formula	symmetry	case	theory	remark	result	experiment
copper(II) tungstate	P$\bar{1}$, triclinic	(100) surface, O termination above O, CuW, O, O and O, from the bulk band edges	DFT-HSE06	-	surface electron affinity χ 4.8 eV	-
RbYbSe$_2$	R$\bar{3}$m, rhombohedral	+1% biaxial strain in the (0001) plane	MACE-MPA-0 (machine-learned potential)	doubtful: it relaxed to a cell whose proportions differ from the given one's by over 8%	strain energy 0.753 meV atom⁻¹; avg. in-plane stress (+ = tension) 0.367 GPa	-
zinc blende cuprous bromide	-	-	DFT-r2SCAN	-	heat of formation -0.3 eV atom⁻¹	formation enthalpy = -105.6 kJ/mol (powder, 298.15 K, HBr solution calorimetry)
Ru$_3$Rh$_{13}$	Amm2, orthorhombic	-	DFT-r2SCAN	-	mean atoms-in-molecules (AIM) basin volume for Ru 13.4 Å^3; mean atoms-in-molecules (AIM) basin volume for Rh 13.7 Å^3	-
MnCr2Se6	C2/m	at 300 K	r2SCAN+rVV10	-	median group velocity of heat-carrying phonons along the direction of lowest thermal conductivity 0.96 km s⁻¹; median τ$_{ph}$ (heat carriers, lowest-κ direction) 28 ps	-
Y$_3$Co$_2$In	P4/mmm, tetragonal	-	DFT-r2SCAN	-	reflectivity (450 nm) 50 %; reflectivity (550 nm) 49 %; reflectivity (633 nm) 48 %; reflectivity (650 nm) 49 %	-
C$_2$H$_7$ClN$_4$O$_4$S	P$\bar{1}$, triclinic	-	r2SCAN+rVV10	-	C11 33.5 GPa; C12 21.7 GPa; C13 15.1 GPa; C22 42.4 GPa; C23 14.5 GPa; C33 15.5 GPa	-
yttrium iron garnet (YIG)	-	-	PBE+U	-	magnetic moment per atom 0.2 μB/atom	saturation moment per atom = 0.25 μB (garnet)